First-principles data

Within GW (G₀W₀@r²SCAN), Be2CO3F2 in Pba2 (start: r²SCAN) is found to have a calculated electronic band gap of 10.69 eV.
Cu2SeS in P3m1 was studied in r2SCAN, where its cell volume per atom equals 19.4 A^3/atom.
NbTi5(010) surface in Cm (7.1 Å film) was studied in PBE, where its mean distance to the closest neighbouring atom equals 2.741 Å, its slab thickness between the outermost nuclei equals 5.569 Å and its smallest interatomic separation equals 2.522 Å.
magnesium metasilicate in R3c (+1.2% biaxial strain in the (0001) plane) was studied in PBE, where its static εr equals 15.2. Measurements on unstrained MgSiO3 (phase not stated) find a static permittivity of 6 (ceramic, at 1 MHz).
Cu3Pt in Pm-3m was studied in PET-OMat-S (machine-learned potential), where its minimum optical phonon frequency ω_min at the Γ point (imaginary modes negative) equals 139.3 1/cm.
Within HSE06+D3, orthorhombic TiYO3 is found to have a cell volume per atom of 11.2 A^3/atom. Experimentally, it has a volume of 11.55 Å³/atom (293 K, diffraction).
BiRbSe2 in R-3m was studied in r²SCAN+rVV10, where its reaction energy for release of solid selenium equals 1.05 eV per Se atom and its mass of selenium liberated in step 1 relative to initial sample mass equals 17.5 %.
Within rev-vdW-DF2, an ultrathin sheet of WSSe in C2/m (2 layers) is found to have an energy of cleavage of 0.39 J/m^2.
MgNaAs in P4/nmm was studied in r²SCAN+rVV10, where its cell volume per atom equals 22.6 A^3/atom. When it is measured, the volume is 23.26 Å³/atom (diffraction).
Ti4CaBa3O12 in Pmm2 was studied in r2SCAN, where its ρ_calc equals 5.47 g/cm³ and its cohesive energy equals 6.45 eV per atom.
Within PBEsol, AlCuTi in P3m1 (on the lattice of NiCuAl) is found to have a mean distance to the closest neighbouring atom of 2.443 Å and an average of the 12 shortest interatomic distances from the Ti site of 2.603 Å.
Within r2SCAN, KIO3 in Cm is found to have a ρ_calc of 3.99 g/cm³ and a cohesive energy of 3.12 eV per atom. Experiment gives KIO3 (P1) a density of 3.89 g/cm³ (298 K).
Within r²SCAN+U, CrAgKF6 in P2/m is found to have a ρ_calc of 3.72 g/cm³ and a formation energy with respect to competing phases of 42 meV atom⁻¹.
Rh2Ir2Pt in C2/m was studied in r2SCAN, where its formation energy with respect to competing phases equals 38 meV atom⁻¹ and its density of states at the Fermi energy equals 1.15 per eV per atom.
VNbO5 in Pna2_1 was studied in r2SCAN, where its total magnetic moment per atom equals 0.00 μB/atom.
CsSbS2 in C2/c was studied in a fit to the RPA's screening (on r²SCAN's bands), where its range-separation parameter μ equals 1.12 Å⁻¹.
Within anisotropic Eliashberg theory in PBEsol, La3NiPt4 in P-6 is found to have a Tc (aniso. Eliashberg) of 0.0 K.
AlScN2 in P3m1 was studied in r²SCAN+rVV10, where its calculated electronic band gap equals 3.30 eV.
Within VASP (PBE), a surface layer doped with arsenic (8×10¹⁹ cm⁻³, initially 100 nm deep) in germanium with 1×10¹⁷ cm⁻³ background gallium after 0.028 s of diffusion at 800 °C is found to have a N_active at the surface of 6.68 10¹⁹ cm⁻³.
PdBaF4 in I4/mcm was studied in HSE06, where its calculated direct gap Eg^dir equals 3.79 eV.
In2CaN2 in R-3m was studied in r2SCAN, where its cell volume per atom equals 15.8 A^3/atom.
Tl3CsTe2 in P3m1 was studied in r²SCAN+rVV10, where its ρ_calc equals 7.04 g/cm³ and its cohesive energy equals 2.67 eV per atom.
gadolinium hexaboride in Pm-3m was studied in r2SCAN, where its total magnetic moment per atom equals 0.00 μB/atom.
Within PBEsol, Reuss's bound at 300 K, Pa2CuSi3 in P-6m2 is found to have a bulk modulus in the Reuss approximation at 300 K calculated with the PBEsol functional of 137 GPa.
Within PBEsol, AlBP2 in P3m1 is found to have a cell volume per atom of 15.8 A^3/atom.
Within r²SCAN+U+rVV10, potassium manganese trichloride in Pm-3m is found to have a calculated electronic band gap of 4.66 eV.
Nb2NaRbO6 in P4mm was studied in GW (G₀W₀@r²SCAN), where its calculated electronic band gap equals 3.35 eV.
GaSr3N3 in P6_3/m was studied in HSE06, where its calculated electronic band gap equals 1.45 eV.
SnPtCa in F-43m was studied in PBE, where its E_form equals -0.74 eV per atom.
Within r²SCAN+rVV10, CaBaCl4 in P2_1/c is found to have a ρ_calc of 3.42 g/cm³, a formation energy with respect to competing phases of 37 meV atom⁻¹ and a cohesive energy of 4.50 eV per atom.
GaSbBP3 in P3m1 was studied in PBE+D3, where its DOS within ~0.2 eV of EF equals 0.289 states/eV per atom.
Within r2SCAN, ZnCaNI in Cmcm is found to have an E_form of -1.02 eV per atom.